Computed values

Task: estimate the r2SCAN meta-GGA result for CaCu2Ge2 (calcium copper germanide) [I4/mmm].
Answer: square root of the per-axis mean-square displacement (MSD) of Ca at 0 K 0.051 Å, square root of the per-axis mean-square displacement (MSD) of Cu at 0 K 0.048 Å and square root of the per-axis mean-square displacement (MSD) of Ge at 0 K 0.042 Å

Q: What does r2SCAN meta-GGA give for CuInS2 (copper indium sulfide) [P3m1]?
A: The mean atomic volume is 21.3 Å3/atom.
Experimentally, CuInS2 (I-42d) has a volume of 21.20 Å³/atom (diffraction).

Task: estimate the r2SCAN+U+rVV10 result for KAgCoCl5 (potassium silver cobalt chloride) [C2/c].
Answer: electric field gradient Vzz at Co -2.66 ×10²¹ V/m², (Vxx − Vyy)/Vzz at the Co site 0.30, Co quadrupolar coupling constant CQ (absolute value) 27.0 MHz and maximum cobalt nuclear quadrupole resonance (NQR) frequency 5.73 MHz

Q: What does r2SCAN+rVV10 give for RbHg2InCl8 [P-1]?
A: The E_above_hull is 58 meV/atom, the cohesive energy Ec is 2.55 eV atom⁻¹, the calculated density is 4.33 g/cm³ and the formation energy per atom including spin-orbit coupling is -1.258 eV atom⁻¹.

Task: estimate the r2SCAN with HSE06 band edges result for a C dopant on an O site (CO) in Si5O(PO4)6 [R-3] (Wyckoff site 18f, x = 0.08, y = 0.87, z = 0.14).
Answer: luminescence band width at 300 K for capture of a hole by the defect with charge -1 1.03 eV

Task: estimate the r2SCAN meta-GGA result for the Ti-Nb-Zn compound Ti3NbZn4 [Pmmm].
Answer: NN Ti–Zn separation 2.67 Å and NN Nb–Zn separation 2.72 Å

Task: estimate the r2SCAN meta-GGA result for TlCuMnSe2 (thallium copper manganese selenide) [I-4m2].
Answer: effective mass of electrons 0.39 m_0

Q: What does r2SCAN+rVV10 give for PbBAsS4 [P2_1]?
A: The effective mass of electrons is 0.55 m_0.

Task: estimate the r2SCAN+rVV10 with HSE06 band edges result for a tetragonal AlInAs2(001) [zincblende (100)]/cubic CsF(100) junction.
Answer: Ev(AlInAs2) - Ev(CsF) 4.34 eV and Ec(AlInAs2) - Ec(CsF) -1.60 eV

Task: estimate the r2SCAN with HSE06 band edges result for a Hf dopant on an Y site (HfY) in β-Y(BH4)3.
Answer: luminescence band width at 300 K for capture of a hole by the defect with charge 0 0.62 eV

Task: estimate the r2SCAN meta-GGA result for the Ti-Zn-Sn compound TiZnSn6 [P3m1].
Answer: ΔEf -0.02 eV atom⁻¹

Q: What does r2SCAN + spin-orbit coupling give for Co2HfGe (cobalt hafnium germanide) [Fm-3m]?
A: The orbital magnetic moment of cobalt with spins along the a axis is 0.046 μB and the orbital magnetic moment of hafnium with spins along the a axis is -0.009 μB.

Q: What does r2SCAN+rVV10 give for Fd-3m Bi2Ru2O7(100) on P-421c Pd4S(001)?
A: The shortest interatomic distance across the interface is 2.13 Å.

Q: What does GGA-PBEsol give for CaNiCl6 [R-3]?
A: The ΔEf is -1.10 eV atom⁻¹.

Q: What does r2SCAN meta-GGA give for the Ba-Mg-Al compound BaMg5Al2 [Immm]?
A: The average QTAIM charge of Ba is 1.16 e, the average QTAIM charge of Mg is 1.06 e and the average QTAIM charge of Al is -3.23 e.

Task: estimate the r2SCAN meta-GGA result for ScTi2N3 (scandium titanium nitride) [Immm].
Answer: rigidity modulus 190 GPa and Young's modulus 461 GPa

Task: estimate the HSE06 hybrid DFT result for LiVFeSi (lithium vanadium iron silicide) [F-43m].
Answer: calculated band gap Eg 1.18 eV

Task: estimate the r2SCAN+rVV10 result for CmBr4 [P-1].
Answer: E_above_hull 26 meV/atom, cohesive energy Ec 3.63 eV atom⁻¹, calculated density 5.76 g/cm³, M_tot 0.00 μB per formula unit and formation energy per atom including spin-orbit coupling -1.600 eV atom⁻¹

Task: estimate the the study of a defect in HSE06 (with r2SCAN's lattice and size correction) result for a Br-for-As substitution in Ga8BiAs7 [No. 216].
Answer: donor ionisation energy EC − ED calculated with HSE06 0.04 eV and deepest defect level from the nearest band edge (HSE06) 0.04 eV

Task: estimate the r2SCAN meta-GGA result for RaPbDyTaO6 [P2_1/c].
Answer: rigidity modulus 66 GPa and Young's modulus 170 GPa

Task: estimate the r2SCAN meta-GGA result for Al-for-Ga substitution at the Pt/GaN interface, Pt(311) on GaN(10-10) (2.02×10¹⁴ cm⁻²) (remark: an idealized interface; this method failed its lab check on Si and Ge).
Answer: E(Ga site, bulk GaN) − E(main interface site) 0.07 eV, energy at the Ga site in the sixth atomic layer of GaN relative to the main interface site 0.06 eV, E(Ga site, GaN atomic layer 3) − E(main interface site) 0.05 eV, E_rel (Ga site, GaN atomic layer 2, main interface site = 0) 0.00 eV and relative energy E_rel at the gallium site in the 1st atomic plane of GaN (main interface site taken as zero) 0.30 eV

Task: estimate the r2SCAN meta-GGA result for the Mg-Pd-Cu compound Mg3PdCu2 [P-3m1].
Answer: reflectance at 450 nm 71 %, reflectance at 550 nm 72 %, reflectance at 633 nm 72 % and reflectance at 650 nm 73 %

Task: estimate the r2SCAN meta-GGA result for ZnBe5O6 (zinc beryllium oxide) [P31m].
Answer: magnetization M 0.00 μ_B/atom

Task: estimate the r2SCAN+rVV10 result for CuOF2 [C2/m].
Answer: O quadrupolar coupling constant CQ (absolute value) 8.82 MHz and maximum oxygen nuclear quadrupole resonance (NQR) frequency 2.65 MHz